At the r²SCAN level, SrMgIn2 (space group Pnma) shows an ε2 at 3 eV excluding the intraband (Drude) term of 12 and an ε2 at 5 eV excluding the intraband (Drude) term of 2.9. According to r²SCAN, Ni3Zn2P (space group No. 166) has a D(EF) of 0.55 per eV per atom. According to r2SCAN+rVV10, Tl2H2Se (space group No. 12) has a selenium 4p band centre (filled states only, valence band top at zero) of -2.05 eV. At the r²SCAN level, Nd2WO6 (space group P212121) shows a B0 of 133 GPa. At the r2SCAN+rVV10 level, Cd2AsCl (space group No. 51) shows a mean atomic volume of 28.6 Å³ per atom. According to r²SCAN, NaTbO2 (space group No. 141) (calculated at 300 K) has a cutoff frequency for 50% of the phonon heat transport in 100 nm grains of 109 cm-1 and a cutoff frequency for 90% of the phonon heat transport in 100 nm grains of 318 cm-1. At the GGA-PBEsol level, U3Sb4 (space group No. 220) ((111)-plane biaxial strain: +2.4%) shows a cell parameter a of 9.036 Å, a volumetric mass density of 10.83 g/cm3, an average nearest-neighbor distance of 3.061 Å, a smallest first-neighbour distance of uranium of 3.058 Å, a d_max from U to its first coordination shell of 3.220 Å and a lattice strain perpendicular to the (111) planes of -2.084 %. Experimentally, unstrained U3Sb4 (I-43d) has a = 9.113 Å. According to r²SCAN, Mo5Cr3 (space group No. 65) has a 11 component of the elastic stiffness tensor in Voigt notation of 436 GPa, a 12 component of the elastic stiffness tensor in Voigt notation of 123 GPa, a 13 component of the elastic stiffness tensor in Voigt notation of 120 GPa, a 22 component of the elastic stiffness tensor in Voigt notation of 375 GPa, a 23 component of the elastic stiffness tensor in Voigt notation of 179 GPa and a 33 component of the elastic stiffness tensor in Voigt notation of 369 GPa. At the DD-RSH-CAM level, KSbI4 (space group No. 12) ((100)-plane biaxial strain: +1.5%) shows a calculated band-gap energy of 2.49 eV. According to MACE-MPA-0 (machine-learned potential), FeRuPt4Ni4 (space group No. 99) ((110)-plane biaxial strain: -0.75%) has a mean atomic volume of 13.3 Å³ per atom. According to r²SCAN, Sc2PtGa8 (space group P4/mmm) has a ρλ product along the least favorable axis of 23.7 ×10⁻¹⁶ Ω m². According to r²SCAN, Ti4Nb4Mo3 (space group C2/m) has a mean atoms-in-molecules (AIM) charge on Ti of 0.90 e, a mean atoms-in-molecules (AIM) charge on Nb of -0.17 e and a mean atoms-in-molecules (AIM) charge on Mo of -0.98 e.